crystal & space group & system & theory & remark & result & measured \\
\hline
LiCdPO4 & Pna21 & - & r²SCAN + spin-orbit coupling & - & SOC-induced valence-band spin splitting 0.00 meV; energy separation of the spin-split conduction bands 0.00 meV & - \\
LaPd2Al & R-3m & - & HSE06 & without LO-TO splitting & highest phonon wavenumber at q = 0 (without LO–TO splitting) 278 cm^-1 & - \\
HfNI/SnS bilayer & - & - & r²SCAN+rVV10 with HSE06 band edges & - & conduction band offset (HfNI relative to SnS) -0.962 eV & - \\
CaPb4S5 & I4/m & Al on the Pb site (AlPb), substituted fraction x = 1/12 & HSE06 & - & energy of substitution 0.30 eV & - \\
Ba5B4O10F2 & C2/c & (001) surface, ending in 2 O over B and O & r²SCAN & - & occupied surface-state energy relative to the VBM 0.47 eV; bulk CBM minus lowest unoccupied surface-state energy 0.65 eV; scalar surface stress ½ Tr f (positive if tensile) -0.3 N/m & - \\
body-centered tetragonal indium & - & - & r²SCAN & - & V/N 26.0 Å³/atom & volume 25.49 Å³/atom (diffraction) \\
Ta2Se & P4/nmm & - & r²SCAN+rVV10 & - & plasma energy ħω_p 2.85 eV; root-mean-square Fermi velocity 3.00 ×10⁵ m/s; λ × ρ0 20.7 ×10⁻¹⁶ Ω m²; lowest Drude plasma frequency 2.18 eV; plasma frequency along the direction where it is highest 3.13 eV; ρλ along the most favorable axis 17.8 ×10⁻¹⁶ Ω m² & - \\
BaZr4N6 & Cmcm & - & r²SCAN & - & electron effective mass along [100] 0.42 mₑ; conduction-band effective mass along c 1.9 mₑ; electron effective mass me* along the b direction 2.2 mₑ & - \\
BiNbO4 & Pnna & electrons & r²SCAN + spin-orbit coupling & - & maximum PF/τ at 300 K 18 ×10¹⁰ W/(m K² s); maximum PF/τ at 600 K 28 ×10¹⁰ W/(m K² s); maximum PF/τ at 900 K 30 ×10¹⁰ W/(m K² s) & - \\
HoAs(100)/MgF2(100) & - & - & r²SCAN+rVV10 & this method failed a lab check: work of separation & work per unit area to separate the interface into two free surfaces 0.628 J m-2 & - \\
TaW3B4 & Pmm2 & - & HISS & - & density of electronic states g(E) within roughly 0.2 eV on either side of the Fermi level 0.291 states/eV per atom & - \\
Ba5InGa2 & I4/mcm & - & r²SCAN & - & ρλ along the worst axis 70.6 ×10⁻¹⁶ Ω m²; current spin polarisation P 19 % & - \\
Ca2AgScSe4 & P2/m & - & r²SCAN & - & Ag 4d orbital occupancy per atom 9.9; VBM-referenced center of mass of the occupied Ag 4d partial DOS -3.10 eV; Sc 3d orbital occupancy per atom 1.6; Se 4p orbital occupancy per atom 5.1; VBM-referenced center of mass of the occupied Se 4p partial DOS -2.70 eV & - \\
Y2CoAuC & P4/mmm & - & r²SCAN & - & magnitude of ms(Co) with SOC 1.13 μB & - \\
MgTiPt & P-3m1 & - & r²SCAN & - & Ti 3d orbital occupancy per atom 3.0; occupied Ti 3d band center relative to the Fermi level -2.03 eV; Pt 5d orbital occupancy per atom 9.0; occupied Pt 5d band center relative to the Fermi level -3.94 eV & - \\
Sr2Co(SeO3)3 & P-1 & - & r²SCAN+U & - & Co 3d orbital occupancy per atom 7.2; VBM-referenced center of mass of the occupied Co 3d partial DOS -2.38 eV; Se 4p orbital occupancy per atom 2.1; VBM-referenced center of mass of the occupied Se 4p partial DOS -5.17 eV; O 2p orbital occupancy per atom 5.0; VBM-referenced center of mass of the occupied O 2p partial DOS -2.97 eV & - \\
TaBSe & R-3m & - & r²SCAN+rVV10 & - & V/N 15.0 Å³/atom & - \\
BaAg2VSe2S2 & C2 & - & r²SCAN & doubtful: it includes the strain energy of another functional's geometry & ΔHf -1.00 eV/atom & - \\
CrGa3 & P42/mnm & - & r²SCAN + spin-orbit coupling & - & SOC-induced valence-band spin splitting 0.00 meV; valence-band spin-splitting constant 0.00 eV Å; energy separation of the spin-split conduction bands 0.00 meV; coefficient α of the linear-in-k spin splitting in the conduction band 0.00 eV Å & - \\
Mn3OF5 & C2/m & - & r²SCAN+U & - & bulk elastic modulus 111 GPa & - \\
MgCuF4 & P21/c & - & HSE06 & - & V/N 11.3 Å³/atom & - \\
indium antimonate & P21/c & Cl on the O site (ClO), 4e site (0.17, 0.17, 0.37) & r²SCAN with HSE06 band edges & further charges may be stable & ε(1+/0) − Ev 2.71 eV; Ec − ε(1+/0) 0.02 eV & - \\
D022 niobium trialuminide & I4/mmm & Ge on the Al site (GeAl) (site 2 of 2), substituted fraction x = 1/27 & MACE-MPA-0 (machine-learned potential) & - & energy of substitution 0.43 eV & - \\
YBiSe3 & P21/m & interstitial Se (Se_i), at the defect's most favorable μ limit & r²SCAN+rVV10 with HSE06 band edges & further charges may be stable & defect formation energy of the +4 charge state for EF at the valence band edge -0.07 eV; defect formation energy of the +3 charge state for EF at the valence band edge 0.23 eV; defect formation energy of the +2 charge state for EF at the valence band edge 0.43 eV; defect formation energy of the +1 charge state for EF at the valence band edge 0.84 eV; defect formation energy of the 0 charge state for EF at the valence band edge 1.24 eV; defect formation energy of the -1 charge state for EF at the valence band edge 3.11 eV & - \\